DFT results

| crystal | space group | functional | result | observed |
|---|---|---|---|---|
| KTaN₂ | I-42d, tetragonal | r2SCAN meta-GGA | computed direct band gap 3.07 eV; computed band gap with SOC 3.05 eV | KTaN2 (Pbca): band gap 2.5 eV (powder, diffuse reflectance) |
| Rb₂TeO₃ | C2/m, monoclinic | r2SCAN meta-GGA | shortest Te–O bond length 1.85 Å; shortest Rb–O bond length 2.78 Å | - |
| Sn-terminated Ti₂SnC(0001) (211 MAX structure)–Ta(110) interface | - | r²SCAN+rVV10 | work of separation 3.76 J/m²; work of adhesion (limited to the metal's work of cohesion) 3.76 J/m²; θc 72 deg; interface spacing 2.36 Å | - |
| WFeSi₂ | Pbam, orthorhombic | r2SCAN meta-GGA | net magnetization 0.00 Bohr magnetons per atom | - |